DFT results

Compound; Symmetry; Method; Remark; Result; measured
Nb2NiB2; Cmmm; r2SCAN; -; DOS at the Fermi level 0.49 per eV per atom; -
Y2Ni3ZnSn4; P-4m2; r2SCAN; -; "mean atoms-in-molecules (AIM) charge on Y 1.70 e; mean atoms-in-molecules (AIM) charge on Ni -0.70 e; mean atoms-in-molecules (AIM) charge on Zn -0.08 e; mean atoms-in-molecules (AIM) charge on Sn -0.30 e"; -
manganese dioxide; I4/m; r²SCAN+U; -; average volume per atom 11 Å³ per atom; volume = 11.43 Å³/atom (diffraction)
Sc2MgPd9; P4/mmm; r2SCAN; -; "unscreened Drude ħω_p 4.58 eV; lowest principal unscreened plasma frequency 3.82 eV; ħω of the lowest plasmon 8.80 eV; αs (opaque sample) 42 %; visible transmittance T_vis at a film thickness of 10 nm 13 %; width of the photon-energy range with hyperbolic dispersion 0.00 eV"; -
Cu2ScSb2O4Se2; I4/mmm; r²SCAN+rVV10; -; formation energy -1.5 eV per atom; -
trigonal Ta2C(01-11)/orthorhombic Te2SO7(110) Schottky contact; -; r²SCAN+rVV10 with HSE06 band edges; this method failed a lab check: a barrier's change between two metals on one substrate; "electron injection barrier 1.06 eV; hole injection barrier 3.77 eV"; -
Ni5SiS2; I4/mmm; HSE06; -; theoretical VBM–CBM gap 0.0 eV; -
Hf5GaSb3; P6_3/mcm; r2SCAN; -; "mean atoms-in-molecules (AIM) charge on Hf 1.16 e; mean atoms-in-molecules (AIM) charge on Ga -1.23 e; mean atoms-in-molecules (AIM) charge on Sb -1.52 e"; -
USiS; P4/nmm; MACE-MPA-0 (machine-learned potential); -; bulk modulus B 79 GPa; -
La2SiO5; P21/c; PBEsol, at the ground state's structure; -; estimated depth of the Ce³⁺ 5d level below the conduction band edge 0.43 eV; -
Ti2WCu; Fm-3m; r2SCAN; -; "shortest Ti–Cu distance 2.69 Å; shortest Ti–W distance 2.69 Å"; -
TiIrSi; Pnma; r2SCAN; -; DOS within ~0.4 eV of EF 0.609 states/eV per atom; -
sodium hexafluorocobaltate(III); P2_1/c; r²SCAN+U; -; "shortest Co–F distance 1.91 Å; shortest Na–F distance 2.20 Å"; -
germanium nitride; I-43d; HSE06; -; theoretical VBM–CBM gap 3.5 eV; -
CsTiI3; C2/c; HSE06; -; largest sphere-integrated Ti moment magnitude 1.64 μ_B; -
ZnAl2S2TeSe; P1; PBEsol; -; formation energy -0.8 eV per atom; -